compound	space group	system	functional	remark	atomic volume [Å3/atom]	experiment
ScTi₂Zn₉	R-3m, no. 166	-	DFT (r2SCAN)	-	15.1	-
H₂S₃SeY₂	Pm, no. 6	uniaxial [010] strain of -1.5%	HSE06+D3(BJ)	-	20.7	-
Al₃C₂GaO₂	Fmm2, no. 42	uniaxial [010] strain of +0.8%	r²SCAN+SOC	-	11.5	-
NiSiV	C2/m, no. 12	-	SevenNet-0 (machine-learned potential)	doubtful: it relaxed to a cell whose proportions differ from the given one's by over 8%	12.2	-
Cu₈Ga	I4/mmm, no. 139	-	DFT (r2SCAN)	-	11.8	-
BrIN₂Ti₂	Pmm2, no. 25	-	r²SCAN+D3(BJ)	-	19.5	-
TaSnSb	Fddd	-	DFT (r2SCAN)	-	22.1	-
Hf₂N₃Ti	P-3m1, no. 164	-	DFT (r2SCAN)	-	10.9	-
CaIr₂O₅	P2₁/m, no. 11	-	DFT (r2SCAN)	-	11.4	-
RbBiIn2Br6	R3	-	r²SCAN+rVV10	-	37.0	-
NaO₈P₂Pu	C2/m, no. 12	-	r²SCAN+U	-	14.4	-
Cu₂FeNi	P4mm, no. 99	-	DFT (r2SCAN)	-	11.3	-
BiLiO₆Sc₂	R3, no. 146	P = 8 GPa	PET-MAD-S 1.6 (machine-learned potential)	-	11.4	-
titanium monoxide (TiO)	F-43m, no. 216	-	DFT-PBEsol	-	12.1	TiO (Fm-3m): volume = 9.89 Å³/atom (diffraction)
S₃ScU	Cmcm, no. 63	-	DFT (r2SCAN)	-	21.2	-
CuGeZr₄	I422, no. 97	-	DFT (r2SCAN)	-	19.6	-
Cs3RbPb5Po(CO3)4F4	R3m	-	PBE0	-	20.4	-
AgHf₂Pd₃	P4mm, no. 99	-	DFT-PBEsol	-	16.8	-
CeNpS4	P4/mmm	-	DFT (r2SCAN)	-	23.2	-
BeCdGeS2O2	C2	-	MS0	-	16.1	-
AuBi₄Pt	P2₁/c, no. 14	-	r²SCAN+rVV10	-	26.6	-
AlCuPt₂	P2/m, no. 10	uniaxial [001] strain of +2%	EAM (force field)	doubtful: it relaxed to a cell whose proportions differ from the given one's by over 8%	14.1	-
silver tetracyanoborate (AgBC₄N₄)	P-43m, no. 215	-	TPSS	-	19.4	-
lithium hexafluoroplumbate (Li₂PbF₆)	P-31m, no. 162	-	DFT (r2SCAN)	-	11.2	-
Br₆Cs₂CuSr	P4/mmm, no. 123	-	r²SCAN+rVV10	-	34.9	-
I₆KNa₅	C2/m, no. 12	-	r²SCAN+rVV10	-	34.4	-
CsH₃Mn	P6₃/mmc, no. 194	-	DFT (r2SCAN)	-	18.2	-
Ag6Al	R-3	-	DFT-PBEsol	-	16.4	-
Pd₂Ti₃	P4/mmm, no. 123	-	DFT (r2SCAN)	-	15.8	-
Hf₂InTe₄	P2/m, no. 10	-	DFT (r2SCAN)	-	33.9	-
Fe₄P₄V₅	I4/m, no. 87	-	DFT (r2SCAN)	-	12.2	-
Ge₃Sn₂	R3m, no. 160	-	DFT-PBEsol	-	27.5	-